HSE06 gives ordered LaAs<sub>0.25</sub>P<sub>0.75</sub> (Pm-3m, No. 221) a theoretical least direct gap of 0.08 eV.
DD-r²SCANH with spin-orbit coupling predicts that CsCl-type cesium hydride has a theoretical band gap of 4.88 eV. Measurements on CsH (Fm-3m) find a band gap of 4.4 eV (at zero pressure).
r²SCAN+rVV10 gives SrSnSe2 (C2/c) a volume of 29.7 Å³ per atom.
PBE gives Au<sub>3</sub>SrGe (P4/nmm, No. 129) a magnetic moment of 0.00 μB per atom.
r2SCAN predicts that AgHg2AsO4 (Pbam) has a density of 8.09 g/cm³, an energy above competing phases of -30 meV/atom and a cohesive energy of 3.08 eV/atom.
vdW-DF3-opt2 predicts that SnCsN (F-43m, No. 216) has a density of 5.26 g/cm³ and an energy above competing phases of 249 meV/atom.
HSE06 gives HgF (I4/mmm) a theoretical least direct gap of 3.68 eV.
PBEsol, from the Fermi surface predicts that zirconium dodecaboride (Fm-3m, No. 225) has a mean plasma frequency of 6.57 eV. Measurements on ZrB12 (Fm-3m) find a plasma energy of 5.5 eV (25 K, fit to reflectivity and ellipsometry).
r²SCAN+U gives potassium tetrafluorozincate (I-42m, No. 121) a formation energy of -2.74 eV per atom.
LDA against the same mixture gives PbLi<sub>6</sub>Si (P4/mmm, No. 123) (compare: mixture) an energy in LDA above the mixture of its competing phases of 34 meV per atom.
PBE gives nickel disilicide (Fm-3m, No. 225) a density of states within about 0.2 eV of the Fermi level of 0.301 states/eV per atom and a mean Fermi velocity of 6.815 10⁵ m/s.
PBE+D2 gives cubic boron arsenide ((111) biaxial strain, ε = +2.4%) an electron effective mass of 0.32 electron masses.